ordered Sc0.5Al0.5N in P3m1
functional: PET-MAD-S 1.6 (machine-learned potential)
lattice thermal conductivity (κ_xx + κ_yy + κ_zz)/3 at 300 K: 64.75 W/m-K
lattice thermal conductivity perpendicular to the c axis at 300 K: 70.63 W/m-K
c-axis lattice thermal conductivity at 300 K: 52.98 W/m-K
κ_l,avg (300 K, no isotope scattering): 64.78 W/m-K

ordered Mg0.8Zn0.2O in I4/mmm, +1.2% biaxial strain in the (001) plane
functional: r²SCAN
lattice thermal conductivity (κ_xx + κ_yy + κ_zz)/3 at 300 K: 18.91 W/m-K
lattice thermal conductivity perpendicular to the c axis at 300 K: 20.50 W/m-K
κ_l,avg (300 K, no isotope scattering): 19.60 W/m-K

anatase titanium dioxide in I41/amd
functional: GGA-PBEsol
lattice thermal conductivity (κ_xx + κ_yy + κ_zz)/3 at 300 K: 9.493 W/m-K
lattice thermal conductivity perpendicular to the c axis at 300 K: 11.51 W/m-K
κ_l,avg (300 K, no isotope scattering): 9.524 W/m-K
measured: TiO2 (I41/amd): thermal conductivity = 13.9 W/(m K) (film, 345 nm, in the basal plane, 295 K, beam-offset time-domain thermoreflectance); TiO2 (anatase, I41/amd): thermal conductivity = 5.7 W/(m K) (300 nm polycrystalline sputtered film, through-thickness, electrical conductivity below 3 S/m, pulsed light heating thermoreflectance)

Ge2 Pb1 in P-3m1
functional: GGA-PBEsol
remark: doubtful; metallic, and in good metals electrons carry most of the heat; the lattice part leaves out scattering by electrons, so may be too high
lattice thermal conductivity (κ_xx + κ_yy + κ_zz)/3 at 300 K: 5.484 W/m-K
lattice thermal conductivity perpendicular to the c axis at 300 K: 5.915 W/m-K
κ_l,avg (300 K, no isotope scattering): 5.600 W/m-K